Computed values

Ruddlesden-Popper Sr$_2$TiO$_4$, -2% (001) biaxial strain by PBEsol => lowest zone-center optical phonon frequency (negative if imaginary) 123.6 cm^-1, average κ$_L$ at 300 K 6.230 W m-1 K-1, κ$_{ph}$(300 K) perpendicular to the c axis 7.084 W m-1 K-1, c-axis κ$_{lat}$ at 300 K 4.522 W m-1 K-1, orientation-averaged phonon thermal conductivity at 300 K for isotopically pure material 6.253 W m-1 K-1; vs observed: Sr2TiO4 (I4/mmm): thermal conductivity 2.9 W/(m K) (film, 200 nm, along c, 295 K, time-domain thermoreflectance)
scandium indium nitride Sc$_2$InN$_3$ in I4/mmm, No. 139 by PBEsol => computed minimum direct band gap 0.479 eV
CsTlO2 in P41212 by HSE06 => computed electronic band gap 2.45 eV
RbAlO2 in Fd-3m by r²SCAN => high-frequency dielectric constant ε$_∞$ 2.66, minimum optical vibrational frequency -130 cm^-1, top of the phonon spectrum at Γ with the LO–TO correction applied 991 cm^-1
nickel zinc phosphide Ni$_4$ZnP$_3$ in Pm, No. 6 by r²SCAN => theoretical density 6.72 g/cm^3, crystal binding energy relative to isolated atoms 4.19 eV per atom, total density of states (TDOS) at E$_F$ 0.39 per eV per atom
rock-salt HfC in Fm-3m by r²SCAN => electron-phonon mass enhancement parameter λ 0.189, electronic MFP λ$_e$ (T = 300 K) 24.90 nm
CoPd2Se4 in C2/m, double counting: fixed, kelvin: 600 by PBEsol+DMFT at 600 K with a fixed double counting => spectral weight on magnetic ions normalised to the total at the poorer edge of the DMFT energy gap, assigned 0 if there is no gap or a broad band sets it 0.0 %
half-Heusler HfIrSb in F$\bar{4}$3m, No. 216 by r²SCAN => V/N 20.8 Å³ per atom